{"compound": "hexagonal Sc2BiSe", "space_group": "P-6m2", "system": "(10-11) slab", "method": "r2SCAN+rVV10", "surface energy [J/m²]": 1.03}
{"compound": "triclinic SnC2N2Se2", "space_group": "P-1", "system": "P = 1 GPa", "method": "r2SCAN+rVV10", "volume [Å³ per atom]": 19.9}
{"compound": "triclinic AuI7", "space_group": "P-1", "method": "r2SCAN+rVV10", "cohesive energy [eV/atom]": 1.76, "density [g/cm³]": 5.56, "formation energy with spin-orbit coupling [eV/atom]": -0.008}
{"compound": "hexagonal In4SeS3", "space_group": "P63/mmc", "method": "r2SCAN+rVV10", "formation energy [eV per atom]": -0.68}
{"compound": "CNAS (Ca3Al3NbSi2O14)", "method": "r2SCAN", "specific heat at 300 K [J/(g K)]": 0.694}
{"compound": "orthorhombic V2MnSi6", "space_group": "C222", "system": "double counting: fixed, kelvin: 600", "method": "r2SCAN+DMFT at 600 K with a fixed double counting, paramagnetic", "paramagnet's gap by DMFT [eV]": 0.0}
{"compound": "hexagonal TaRu3", "space_group": "P-6m2", "method": "r2SCAN", "density [g/cm³]": 13.73, "energy above competing phases [meV/atom]": 311, "cohesive energy [eV/atom]": 6.67, "states at Fermi level [per eV per atom]": 0.95}
{"compound": "Ti4Al2O", "space_group": "P-3m1", "method": "r2SCAN", "net magnetic moment [μB per atom]": 0.00}
{"compound": "orthorhombic Tm3Fe4Ge4", "space_group": "Immm", "method": "r2SCAN", "remark": "4f moments left out", "log moment slope with log volume": 0.72, "hydrostatic bulk modulus [GPa]": 107}
{"compound": "orthorhombic PdPtSb", "space_group": "Pnma", "method": "r2SCAN", "absorption of a small sphere in water (400 to 700 nm) [μm²/μm³]": 18, "absorption of a small sphere in water (700 to 1350 nm) [μm²/μm³]": 5.5}
{"compound": "trigonal Y6MgSi2S14", "space_group": "P3", "method": "r2SCAN shifted to the HSE06 gap", "refractive index at long wavelengths": 2.50, "electronic permittivity": 6.23, "refractive index at 589 nm": 2.63, "birefringence at long wavelengths": 0.003, "birefringence at 589 nm": 0.001, "Abbe number": 15}
{"compound": "trigonal ZrHfGeS6", "space_group": "P3m1", "method": "rVV10", "remark": "without LO-TO splitting", "highest zone-center phonon frequency [cm⁻¹]": 352}
{"compound": "orthorhombic LiGaSSe", "space_group": "I212121", "system": "under biaxial strain of -1% in the (010) plane", "method": "PBEsol", "lowest optical phonon at the zone centre (negative if imaginary) [cm⁻¹]": 83.10}
{"compound": "TlCrVI6", "space_group": "P312", "method": "PBEsol", "bulk modulus [GPa]": 18}
{"compound": "tetragonal Zn9GaAl2", "space_group": "P4/mmm", "method": "r2SCAN", "quadrupole coupling size (Al) [MHz]": 0.436, "highest NQR line (Al) [MHz]": 0.131}
{"compound": "monoclinic La2NiGaO6", "space_group": "P21/c", "method": "r2SCAN+U", "magnetisation [T]": 0.10}
{"compound": "hexagonal LaIr3Al2", "space_group": "P6/mmm", "method": "r2SCAN", "formation energy [eV per atom]": -0.92}
{"compound": "orthorhombic LaBSe3", "space_group": "Pna21", "method": "r2SCAN", "field gradient Vzz (La) [×10²¹ V/m²]": 6.85, "field gradient's asymmetry (La)": 0.58, "quadrupole coupling size (La) [MHz]": 34.1, "highest NQR line (La) [MHz]": 7.06, "field gradient Vzz (B) [×10²¹ V/m²]": 2.36, "field gradient's asymmetry (B)": 0.09}
{"compound": "orthorhombic SmIrGe2", "space_group": "Immm", "method": "r2SCAN", "plasma frequency [eV]": 3.13, "rms Fermi velocity [×10⁵ m/s]": 4.85, "resistivity times mean free path [×10⁻¹⁶ Ω m²]": 26.1, "lowest plasma frequency [eV]": 2.16, "highest plasma frequency [eV]": 4.43, "resistivity times mean free path along best axis [×10⁻¹⁶ Ω m²]": 13.4}
{"compound": "orthorhombic Ba2Ga5Al3", "space_group": "Ibam", "method": "r2SCAN", "mean Bader basin volume (Ba) [Å³]": 26.2, "mean Bader basin volume (Ga) [Å³]": 25.4, "mean Bader basin volume (Al) [Å³]": 15.8}
{"compound": "HgZn4STe4", "space_group": "R3m", "system": "+1% uniaxial strain along [1-100]", "method": "Stillinger-Weber (force field)", "lowest optical phonon at the zone centre (negative if imaginary) [cm⁻¹]": 30.28}
{"compound": "monoclinic InGaZnO4", "space_group": "P2/m", "system": "defect pair of Hf incorporated on the In sublattice and a vacant Ga site (Hf_In–Va_Ga), modeled as an ordered alloy", "method": "PBE0", "remark": "Hf_In–v_Ga can rearrange into a lower defect", "transition level above valence band (-1/-2) [eV]": 1.78}
{"compound": "monoclinic Nb9W", "space_group": "P21/m", "method": "r2SCAN", "field gradient Vzz (W) [×10²¹ V/m²]": 1.60, "field gradient's asymmetry (W)": 0.47}
{"compound": "monoclinic C6H6NNaO3S", "space_group": "P21/c", "method": "r2SCAN+rVV10", "volume [Å³ per atom]": 10.5, "measured": "volume = 11.04 Å³/atom (298 K, diffraction)"}
{"compound": "tetragonal Ce2BiON", "space_group": "I-4m2", "method": "HSE06", "calculated band gap [eV]": 0.00}
{"compound": "tetragonal LuNiZnSi2", "space_group": "I-4m2", "method": "r2SCAN", "phonon-limited resistivity at 300 K along the best direction in r2SCAN [μΩ cm]": 10.06, "ratio of the highest to the lowest resistivity by direction in r2SCAN": 1.21, "phonon-limited resistivity at 77 K by Ziman's formula in r2SCAN [μΩ cm]": 1.53, "rise of the phonon-limited resistivity with temperature at 300 K in r2SCAN [% per K]": 0.381, "Drude lifetime of the electrons at 300 K in r2SCAN [fs]": 23.3, "plasma energy in r2SCAN [eV]": 4.44}
{"compound": "tetragonal TaNi4P2", "space_group": "P42/mnm", "method": "r2SCAN", "shear modulus [GPa]": 90.0, "Young's modulus [GPa]": 240, "Poisson ratio": 0.33, "density [g/cm³]": 9.85, "hydrostatic bulk modulus [GPa]": 236, "universal anisotropy index": 0.14}
{"compound": "orthorhombic CoSbS3", "space_group": "Pnma", "system": "praseodymium incorporated on the antimony sublattice, at the defect's most favorable μ limit", "method": "r2SCAN with HSE06 band edges", "formation energy with Fermi level at valence band top (charge 0) [eV]": 0.71}
{"compound": "hexagonal VSe", "space_group": "P63/mmc", "system": "+2% uniaxial deformation along [0001]", "method": "r2SCAN", "remark": "not the ground state", "lattice constant a [Å]": 3.768, "lattice constant c [Å]": 6.323, "density [g/cm³]": 5.548, "mean distance to the nearest neighbour [Å]": 2.689, "shortest distance from Se to its first shell of neighbours [Å]": 2.689, "longest distance from Se to its first shell of neighbours [Å]": 2.689, "measured": "unstrained VSe (NiAs type, P63/mmc): a = 3.66, c = 5.95 Å (298 K)"}
{"compound": "rhombohedral Ti2AlN", "space_group": "R3m", "system": "neutral vacant Al site (Va_Al), Al-rich growth conditions", "method": "r2SCAN", "formation energy [eV]": 3.19}
{"compound": "trigonal SiC", "space_group": "P3m1", "system": "under biaxial strain of -2% in the (11-20) plane", "method": "GFN1-xTB (tight binding)", "hole mass (harmonic mean over directions) [m_e]": 0.832, "energy relative to the unstrained cell [meV/atom]": 13.24, "mean in-plane stress, positive in tension [GPa]": -9.601, "measured": "unstrained SiC (4H, P63mc): hole mass = 1 m_e (density-of-states)"}
{"compound": "Si-on-Al or Si-on-Ga substitutional defect at the interface of AlAs on (001) GaAs", "system": "1.56 × 10¹⁴ atoms per square centimeter", "method": "HSE06", "segregation energy (from the interior of GaAs) [eV]": 0.00, "segregation energy (from the interior of AlAs) [eV]": -0.01, "partition energy (inside AlAs less inside GaAs) [eV]": 0.02}